Computed values

the (100) Cu₂SnTe₂S surface (Cmc2₁, #36) was studied in HSE06, as a correction to r2SCAN+rVV10, where its HSE06 E_vac − E_VBM at the most stable surface equals 4.89 eV and its surface electron affinity (EA) from the HSE06 hybrid functional equals 4.27 eV.

Within r²SCAN, Sn₄OF₆ (P2₁2₁2₁, #19) is found to have a largest longitudinal piezoelectric stress constant of 0.14 C m⁻², a largest longitudinal piezoelectric charge coefficient of 7.0 pC/N, a maximum piezoelectric strain constant in shear of 22.1 pC/N, a magnitude of the hydrostatic piezoelectric strain constant of 0.0 pC/N, a longitudinal piezoelectric g constant maximised over direction of 64.2 mV m/N and a square of the maximum thickness-mode electromechanical coupling factor of 0.7 %.

Within r²SCAN, Cu₂HgSnSe₂S₂ (C2, #5) (at 300 kelvin) is found to have a κ_ph of 1.7 W m⁻¹ K⁻¹, a lattice thermal conductivity κ_l in the absence of isotopic disorder of 1.7 W m⁻¹ K⁻¹, a lattice thermal conductivity of a polycrystal with 100 nm grains of 0.94 W m⁻¹ K⁻¹, a lattice contribution to the thermal diffusivity of 0.98 mm²/s, a C_V per unit volume of 1.70 MJ/(m³ K) and a C_v-weighted anharmonic phonon linewidth as % of frequency of 4.1.

Within r²SCAN, La₃Co₂Sn₄ (C2/m, #12) is found to have a lanthanum 5d occupation number per atom of 2.3, a normalized first moment of the occupied La 5d projected density of states about E_F of -2.03 eV, a lanthanum 4f occupation number per atom of 0.1, a normalized first moment of the occupied La 4f projected density of states about E_F of -1.50 eV, a cobalt 3d occupation number per atom of 7.7 and a normalized first moment of the occupied Co 3d projected density of states about E_F of -2.29 eV.

BiN₃S₄Cl₄ (P1̄, #2) was studied in r2SCAN+rVV10, where its bulk elastic modulus equals 15 GPa.

BaSi₂ (P4₃32, #212) was studied in SOGGA (remark: without LO-TO splitting), where its highest-frequency Γ mode without LO–TO splitting equals 382 cm⁻¹. When BaSi2 (orthorhombic, Pnma) is measured, the highest zone-centre phonon is 486 cm⁻¹ (film, Raman microscopy).

Within r2SCAN with spin–orbit coupling, n-type conduction in Cu₂CdSnTe₃S (Cm, #8) (remark: The undoped crystal's own electrons and holes change the coefficient by 10 μV/K or more up to 10¹⁸ per cm³ at 300 K, up to 10¹⁹ at 600 K and up to 10¹⁹ at 900 K, and the second set's often at heavier doping and lower temperature too. Those values hang on the gap, and on giving electrons and holes the same relaxation time. r2SCAN usually makes a gap too narrow. HSE06 gives these bands a gap of 0.62 eV) is found to have a Seebeck coefficient α for a doping density of 1e+18/cm³ at 600 K of -98 μV K⁻¹, a Seebeck coefficient α for a doping density of 1e+19/cm³ at 600 K of -168 μV K⁻¹ and a Seebeck coefficient α for a doping density of 1e+20/cm³ at 600 K of -100 μV K⁻¹.

the (001) Sr₂FeUO₆ surface (P2₁/c, #14) (top layer a half-occupied layer of Sr₂O₂, then 2 O, from the bulk band edges) was studied in HSE, where its valence band maximum below the vacuum level equals 2.70 eV.

Within r²SCAN, La₇RuPt₄ (Cm, #8) is found to have a mean Bader effective charge Q_B of La of 1.32 e, a mean Bader effective charge Q_B of Ru of -1.75 e and a mean Bader effective charge Q_B of Pt of -1.87 e.

Within r2SCAN+rVV10, a-IGZO (In:Zn:Ga = 42:35:23) (remark: a learned potential made the glass) is found to have a mean Z*_Ga of 2.95 e, a mean Z*_In of 3.24 e, a mean Z*_O of -2.10 e and a mean Z*_Zn of 2.14 e.

Within r2SCAN+rVV10, Y7IrSe5 (Cmc21) is found to have a N(E_F) of 0.39 per eV per atom.

Hf₂Pd₃Hg (P4mm, #99) was studied in r²SCAN, where its interband part of Im ε(ω) at a photon energy of 3 eV equals 15 and its interband part of Im ε(ω) at a photon energy of 5 eV equals 13.

Within r²SCAN, SnO₂ (Pbcn, #60) is found to have a G of 96.3 GPa, a Young's modulus of elasticity of 248 GPa, a Poisson ratio of 0.29, a crystallographic density D_x of 6.95 g/cc, a bulk modulus B of 194 GPa and a universal anisotropy index A^U of 0.63. In the lab, SnO2 (P42/mnm) shows a shear modulus of 101.7 GPa, a Young's modulus of 263 GPa (298 K) and a Poisson's ratio of 0.29 (single crystal, Voigt-Reuss-Hill average of ultrasonic elastic constants). In the lab, SnO2 (cassiterite (rutile structure), P42/mnm) shows a bulk modulus of 212.3 GPa (298 K, adiabatic). In the lab, SnO2 (tetragonal, P42/mnm) shows a density of 6.9 g/cm³.

Within r2SCAN+U, NiRhO₂ (R3̄m, #166) is found to have a G of 83.6 GPa, a Young's modulus of elasticity of 216 GPa, a Poisson ratio of 0.29, a crystallographic density D_x of 7.50 g/cc, a bulk modulus B of 155 GPa and a universal anisotropy index A^U of 1.1.

Within r²SCAN, V₃Pd (Cmmm, #65) is found to have an unscreened plasma energy of the conduction electrons of 3.89 eV, a position of the lowest plasmon resonance of 9.92 eV, a negative of the ratio of the real to the imaginary part of the permittivity at 633 nm of 0.11, a solar absorptance of an opaque sample of 35 %, a visible transmittance T_vis at a film thickness of 10 nm of 16 % and a mean interband ε″ (800–2500 nm) of 58.

Within r2SCAN+rVV10, AgSn2Bi3 (P4/mmm) is found to have a heat of formation of 0.18 eV per atom.

Within r²SCAN, Sc3InO (Pm-3m) is found to have a cell volume per atom of 17.5 Å³ per atom.

CaCuScTe₂Se (Cmcm, #63) was studied in r²SCAN, where its calculated E_gap equals 0.58 eV.

Within r²SCAN, YGa2Sn2 (Cmcm) is found to have a 400–700 nm absorption cross section per volume of a sphere in water in the small-particle limit of 8.6 μm²/μm³ and a 700–1350 nm absorption cross section per volume of a sphere in water in the small-particle limit of 2.2 μm²/μm³.

VSCl (C2/m) was studied in HSE06+D3, where its calculated minimum direct band gap equals 1.85 eV, its crystallographic density D_x equals 3.42 g/cc and its decomposition energy ΔE_d (compound minus competing phases) equals 71 meV/atom.

Eu₂TeI₂ (R3̄m, #166) was studied in r2SCAN+rVV10 shifted to the HSE06 gap, where its RI at 589 nm (polarization ⊥ c) equals 2.80 and its refractive index at 589 nm for light polarized along c equals 2.34.

Ca8Fe5W3O24 (P-1) was studied in r2SCAN+U, where its logarithmic volume derivative of the magnetic moment equals 0.01 and its bulk modulus B equals 164 GPa.

Within PET-OMat-S (machine-learned potential), Ga₃AlAsSb₃ (Pmm2, #25) is found to have a lowest optical phonon frequency at Γ (imaginary shown as negative) of 51.64 cm⁻¹, an orientation-averaged phonon thermal conductivity at 300 K of 17.85 W m⁻¹ K⁻¹ and an average κ_L at 300 K (isotopically pure) of 18.09 W m⁻¹ K⁻¹.

Na₂LiBiCl₆ (R3, #146) was studied in r2SCAN+rVV10, where its electron mass m* in the basal (ab) plane equals 3.4 m_0 and its conduction-band effective mass along c equals 1.7 m_0.